DFT results

Compound & Symmetry & System & Method & Result & measured \\
\hline
NbSiAs & No. 129 & - & DFT-PBEsol & lattice parameter a 3.475 angstrom; unit-cell parameter c 7.876 angstrom; crystal density 6.842 g cm⁻³; mean nearest-neighbor separation 2.595 angstrom; minimum first-shell coordination distance d$_{min}$ of Nb 2.653 angstrom; maximum distance from Nb to its first-shell neighbors 2.811 angstrom & a = 3.491, c = 7.899 Å \\
ordered inverse spinel dimagnesium titanate & - & N incorporated on the O sublattice (NO) (next to 3 Mg and 1 Ti), 1/16 substitution & DFT (LDA) & lattice parameter a 5.940 angstrom; unit-cell parameter c 8.322 angstrom; mean dopant–neighbour distance over the 4 closest atoms 2.055 angstrom; volumetric strain based on volume per atom 0.907 % & - \\
GaAlP$_2$ & No. 115 & (001) in-plane biaxial strain of -1% & DFT-PBEsol & lattice parameter a 3.818 angstrom; unit-cell parameter c 5.499 angstrom; crystal density 3.286 g cm⁻³; mean nearest-neighbor separation 2.352 angstrom; minimum first-shell coordination distance d$_{min}$ of Ga 2.351 angstrom; maximum distance from Ga to its first-shell neighbors 2.351 angstrom & - \\
Sn$_2$S$_3$Se & No. 156 & I incorporated on the S sublattice (IS) (site 2 of 6), 5.56% I substitution & r2SCAN+D3(BJ) & lattice parameter a 3.724 angstrom; unit-cell parameter c 24.43 angstrom; mean dopant–neighbour distance over the 3 closest atoms 3.035 angstrom; volumetric strain based on volume per atom 2.897 % & - \\
InAlN$_2$ & No. 160 & - & DFT-PBEsol & lattice parameter a 3.301 angstrom; unit-cell parameter c 16.39 angstrom; crystal density 5.468 g cm⁻³; mean nearest-neighbor separation 1.951 angstrom & - \\
MgZn3O4 & Cm & La substituting for Mg (site 2 of 2), 1 in 4 & DFT-PBE & lattice parameter a 22.05 angstrom; cell length b 3.367 angstrom; unit-cell parameter c 5.764 angstrom; mean dopant–neighbour distance over the 4 closest atoms 2.258 angstrom; volumetric strain based on volume per atom 5.189 % & - \\
caesium auride (CsAu) & No. 221 & at 4.5 gigapascals & DFT-PBEsol & lattice parameter a 3.906 angstrom; crystal density 9.195 g cm⁻³; mean nearest-neighbor separation 3.382 angstrom; minimum first-shell coordination distance d$_{min}$ of Cs 3.382 angstrom; maximum distance from Cs to its first-shell neighbors 3.382 angstrom; volumetric change -16.64 % & CsAu (CsCl type, Pm-3m) at ambient pressure: a = 4.263 Å, density 7.065 g/cm³ \\
β-strontium carbodiimide & No. 166 & (0001) in-plane biaxial strain of -0.8% & DFT-PBEsol & lattice parameter a 3.914 angstrom; unit-cell parameter c 15.15 angstrom; crystal density 3.164 g cm⁻³; mean nearest-neighbor separation 1.578 angstrom; minimum first-shell coordination distance d$_{min}$ of Sr 2.601 angstrom; maximum distance from Sr to its first-shell neighbors 2.601 angstrom & unstrained SrCN2 (R-3m): a = 3.973, c = 15.028 Å (293 K, diffraction) \\
elpasolite Cs$_2$NaInF$_6$ & - & - & DFT-PBE & lattice parameter a 9.063 angstrom & a = 8.905 Å (diffraction) \\
hcp elemental lithium & No. 194 & - & DFT-PBEsol & lattice parameter a 3.052 angstrom; unit-cell parameter c 4.972 angstrom; crystal density 0.575 g cm⁻³; mean nearest-neighbor separation 3.047 angstrom & a = 3.111 Å (hexagonal), density 0.544 g/cm³ (hcp, 78 K, X-ray diffraction) \\
TiSiC2 & P-4m2 & +2% biaxial strain in the (110) plane & DFT-PBEsol & lattice parameter a 3.161 angstrom; unit-cell parameter c 4.698 angstrom; crystal density 3.540 g cm⁻³; mean nearest-neighbor separation 1.942 angstrom; minimum first-shell coordination distance d$_{min}$ of Si 1.914 angstrom; maximum distance from Si to its first-shell neighbors 1.914 angstrom & - \\
WMoSSe3 & P3m1 & Nb substituting for Mo, 1 in 4 & PBE+D3(BJ) & lattice parameter a 3.273 angstrom; unit-cell parameter c 12.45 angstrom; mean dopant–neighbour distance over the 6 closest atoms 2.502 angstrom; volumetric strain based on volume per atom 0.499 % & - \\
AlGa3N4 & P3m1 & S substituting for N (site 4 of 4), 1 in 16 & DFT (r2SCAN) & lattice parameter a 3.202 angstrom; unit-cell parameter c 10.47 angstrom; mean dopant–neighbour distance over the 4 closest atoms 2.278 angstrom; volumetric strain based on volume per atom 4.415 % & - \\
GaBP$_2$ & No. 156 & (0001) in-plane biaxial strain of +3% & DFT-PBEsol & lattice parameter a 3.591 angstrom; unit-cell parameter c 5.862 angstrom; crystal density 3.613 g cm⁻³; mean nearest-neighbor separation 2.098 angstrom; minimum first-shell coordination distance d$_{min}$ of P 1.977 angstrom; maximum distance from P to its first-shell neighbors 2.341 angstrom & - \\
TaPI & No. 187 & P-6m2-ordered, unlike-pair fraction 30% & r2SCAN+D3(BJ) & lattice parameter a 3.555 angstrom; unit-cell parameter c 12.10 angstrom; crystal density 8.496 g cm⁻³; mean nearest-neighbor separation 2.663 angstrom & - \\
B3 beryllium monosulfide & - & at 9 gigapascals & DFT-PBEsol & lattice parameter a 4.711 angstrom; crystal density 2.610 g cm⁻³; mean nearest-neighbor separation 2.040 angstrom; minimum first-shell coordination distance d$_{min}$ of Be 2.040 angstrom; maximum distance from Be to its first-shell neighbors 2.040 angstrom; volumetric change -7.633 % & BeS (cubic, F-43m) at ambient pressure: density 2.37 g/cm³ (theoretical density); BeS (sphalerite, F-43m) at ambient pressure: a = 4.865 Å (298 K) \\
Ga2CO & R3m & - & DFT-PBEsol & lattice parameter a 3.292 angstrom; unit-cell parameter c 15.77 angstrom; crystal density 5.637 g cm⁻³; mean nearest-neighbor separation 1.964 angstrom; average distance from Ga to its 4 nearest neighbors 2.006 angstrom & - \\
GeSi$_2$N$_4$ & No. 74 & (001) in-plane biaxial strain of +0.8% & DFT-PBEsol & lattice parameter a 5.629 angstrom; cell length b 5.649 angstrom; unit-cell parameter c 7.868 angstrom; crystal density 4.907 g cm⁻³; mean nearest-neighbor separation 1.832 angstrom; minimum first-shell coordination distance d$_{min}$ of Ge 1.970 angstrom & - \\
titanium diantimonide (TiSb$_2$) & No. 140 & - & DFT-PBEsol & lattice parameter a 6.635 angstrom; unit-cell parameter c 5.714 angstrom; crystal density 7.694 g cm⁻³; mean nearest-neighbor separation 2.866 angstrom; minimum first-shell coordination distance d$_{min}$ of Sb 2.871 angstrom; maximum distance from Sb to its first-shell neighbors 2.893 angstrom & a = 6.654, c = 5.806 Å (C16) \\
perovskite potassium trifluoromagnesate & No. 221 & at 6 gigapascals & DFT-PBEsol & lattice parameter a 3.894 angstrom; crystal density 3.386 g cm⁻³; mean nearest-neighbor separation 2.108 angstrom; minimum first-shell coordination distance d$_{min}$ of K 2.754 angstrom; maximum distance from K to its first-shell neighbors 2.754 angstrom; volumetric change -6.661 % & KMgF3 (cubic perovskite, Pm-3m) at ambient pressure: a = 3.97 Å; KMgF3 (perovskite, Pm-3m) at ambient pressure: density 3.15 g/cm³ \\
AlB2-type tantalum diboride & - & - & DFT (r2SCAN) & lattice parameter a 3.089 angstrom; unit-cell parameter c 3.308 angstrom; crystal density 12.30 g cm⁻³; mean nearest-neighbor separation 2.000 angstrom & a = 3.09, c = 3.24 Å (C32), density 12.6 g/cm³ (298 K) \\
K$_2$PdC$_2$ & No. 164 & uniaxial strain ∥ [0001]: +1.5% & DFT-PBEsol & lattice parameter a 5.077 angstrom; unit-cell parameter c 5.303 angstrom; crystal density 2.926 g cm⁻³; mean nearest-neighbor separation 2.105 angstrom; minimum first-shell coordination distance d$_{min}$ of Pd 2.013 angstrom; maximum distance from Pd to its first-shell neighbors 2.013 angstrom & unstrained K2PdC2 (P-3m1): a = 5.106 Å (298 K, neutron powder diffraction) \\
LiScS$_2$ & No. 166 & - & DFT-PBEsol & lattice parameter a 3.646 angstrom; unit-cell parameter c 17.98 angstrom; crystal density 2.792 g cm⁻³; mean nearest-neighbor separation 2.571 angstrom; minimum first-shell coordination distance d$_{min}$ of S 2.557 angstrom; maximum distance from S to its first-shell neighbors 2.611 angstrom & a = 3.687 Å (powder diffraction) \\
InBN$_2$ & No. 115 & (001) in-plane biaxial strain of +1% & DFT-PBEsol & lattice parameter a 2.945 angstrom; unit-cell parameter c 4.611 angstrom; crystal density 6.378 g cm⁻³; mean nearest-neighbor separation 1.783 angstrom; minimum first-shell coordination distance d$_{min}$ of B 1.674 angstrom; maximum distance from B to its first-shell neighbors 1.674 angstrom & - \\
Y$_2$WN$_2$O$_2$ & No. 187 & at 2.5 gigapascals & DFT-PBE & lattice parameter a 3.380 angstrom; unit-cell parameter c 9.589 angstrom; crystal density 7.383 g cm⁻³; mean nearest-neighbor separation 2.158 angstrom; average W-site bond length (5 nearest neighbors) 2.004 angstrom & - \\
Zr$_2$N$_2$S & No. 164 & at 8 gigapascals & DFT-PBEsol & lattice parameter a 3.550 angstrom; unit-cell parameter c 6.254 angstrom; crystal density 5.899 g cm⁻³; mean nearest-neighbor separation 2.228 angstrom; minimum first-shell coordination distance d$_{min}$ of Zr 2.098 angstrom; maximum distance from Zr to its first-shell neighbors 2.153 angstrom & Zr2N2S (P-3m1) at ambient pressure: a = 3.605, c = 6.412 Å (diffraction) \\
CaGeSi & No. 8 & Zn incorporated on the Si sublattice (ZnSi), 1/12 substitution & DFT-PBE & lattice parameter a 6.847 angstrom; cell length b 3.953 angstrom; unit-cell parameter c 5.717 angstrom; mean dopant–neighbour distance over the 3 closest atoms 2.517 angstrom; volumetric strain based on volume per atom 0.890 % & - \\
fcc copper & - & uniaxial strain ∥ [111]: +2% & DFT-PBEsol & lattice parameter a 3.574 angstrom; crystal density 9.246 g cm⁻³; mean nearest-neighbor separation 2.506 angstrom; minimum first-shell coordination distance d$_{min}$ of Cu 2.506 angstrom; maximum distance from Cu to its first-shell neighbors 2.549 angstrom; average transverse strain -0.520 % & unstrained Cu (cubic, Fm-3m): density 8.92 g/cm³ (293 K); unstrained Cu (fcc, Fm-3m): a = 3.61 Å (298 K) \\
Cd$_5$S$_3$Se$_2$ & No. 160 & - & DFT-PBE & lattice parameter a 4.269 angstrom; unit-cell parameter c 52.35 angstrom; crystal density 4.921 g cm⁻³; mean nearest-neighbor separation 2.590 angstrom & - \\
TaB & Cmcm & - & DFT-PBEsol & lattice parameter a 3.264 angstrom; cell length b 8.650 angstrom; unit-cell parameter c 3.145 angstrom; crystal density 14.34 g cm⁻³; mean nearest-neighbor separation 2.134 angstrom & a = 3.28, b = 8.67, c = 3.15 Å (polycrystal, X-ray diffraction, on the paper's own axes), density 14 g/cm³ (ceramic, listed as bulk density) \\
NaCl-type barium monosulfide & - & at 1 gigapascals & DFT-PBEsol & lattice parameter a 6.288 angstrom; crystal density 4.525 g cm⁻³; mean nearest-neighbor separation 3.144 angstrom; minimum first-shell coordination distance d$_{min}$ of Ba 3.144 angstrom; maximum distance from Ba to its first-shell neighbors 3.144 angstrom; volumetric change -2.019 % & BaS (Fm-3m) at ambient pressure: a = 6.384 Å, density 4.25 g/cm³ \\
NbSSe & P-6m2 & - & PBE+D3(BJ) & lattice parameter a 3.358 angstrom; unit-cell parameter c 23.74 angstrom; crystal density 5.842 g cm⁻³; mean nearest-neighbor separation 2.527 angstrom; average distance from Nb to its 6 nearest neighbors 2.528 angstrom & - \\